First-principles data

rock salt scandium monoarsenide (Fm3̄m) (biaxial ε_∥ = +1.2%, (001) plane) was studied in PBEsol, where its DOS near E_F (about ±0.2 eV) equals 0.138 states/eV per atom, its Drude plasma energy ħω_p averaged over directions equals 3.026 eV, its basal-plane Drude plasma energy ħω_p equals 2.995 eV, its ħω_p,c equals 3.086 eV, its directionally averaged resistivity–mean free path product equals 39.34 10⁻¹⁶ Ω m² and its in-plane ρλ product equals 39.99 10⁻¹⁶ Ω m².
hexagonal CaPt₂ (P6₃/mmc) was studied in r2SCAN, where its planar-surface α_s equals 41 %, its localised surface plasmon Q factor (−ε_1/ε_2) for 633 nm light equals 0.27, its R(633 nm) equals 59 % and its luminous transmittance in daylight (10 nm film) equals 27 %.
Within PBEsol, hexagonal LiBC (lithium borocarbide) (P6₃/mmc) is found to have a calculated energy band gap of 0.8 eV.
A sheet of Sn3S2Se4 (C2/m) (1 layer) was studied in MACE-MPA-0+D3(BJ) (machine-learned potential), where its cleaving energy equals 0.4 J m⁻².
Within r2SCAN+rVV10, trigonal YFeBr (P3̄m1) is found to have an exfoliation energy of 14.4 meV Å⁻².
MgSn3O4 (P4mm) was studied in LDA, where its calculated energy band gap equals 1.2 eV.
Within HSE06, monoclinic Na₂MgSiO₄ (Pc) is found to have a calculated energy band gap of 5.6 eV.
rhombohedral CSi₉ (R3m) was studied in SCAN, where its calculated energy band gap equals 0.0 eV.
Within HSE06, charge-disproportionated calcium ferrate(IV) is found to have an enthalpy of formation of -2.1 eV per atom.
Within LDA, AlB5Sb6 (P-6m2) is found to have a calculated energy band gap of 0.0 eV.
Within PBEsol, cubic TiNiGe (F4̄3m) (keeping the TiNiSn lattice) is found to have a largest on-site spin moment of 0.000 Bohr magnetons.
hcp magnesium metal was studied in r2SCAN, where its mean atomic volume equals 23 Å³ per atom. As measured, Mg (P63/mmc) has a volume of 23.24 Å³/atom (diffraction).
Within PET-OMAD-S (machine-learned potential), lime (calcia) (remark: without LO-TO splitting) is found to have an ω_max(Γ) of 269 cm^-1. As measured, CaO (Fm-3m) has a highest zone-centre phonon of 311 cm⁻¹.
Eu3Pt2 (R-3) was studied in r2SCAN, where its crystal density equals 10.44 g/cm³, its energy of cohesion equals 4.53 eV per atom and its D(E_F) equals 0.69 per eV per atom.
Within PBEsol+DMFT at 600 K, trigonal MnTcI₆ (P3̄1m) (double counting: following, kelvin: 600) is found to have a magnetic-ion share of the DMFT DOS at the gap edge where that share is smaller (0 if gapless or if a wide band sets the gap) of 26 %.
Within r2SCAN with spin-orbit coupling, monoclinic In₃AlAs₂Te₃ (Cm) is found to have a fraction of the CBM spin texture along a single axis (r2SCAN) of 95 %, a conduction-band-edge spin splitting calculated with r²SCAN of 12 meV, a uniaxial share of the spin texture around the valence band maximum, calculated with r2SCAN of 80 %, a valence-band-edge spin splitting calculated with r²SCAN of 33 meV and a r²SCAN conduction-band-edge Rashba constant of 0.82 eV Å.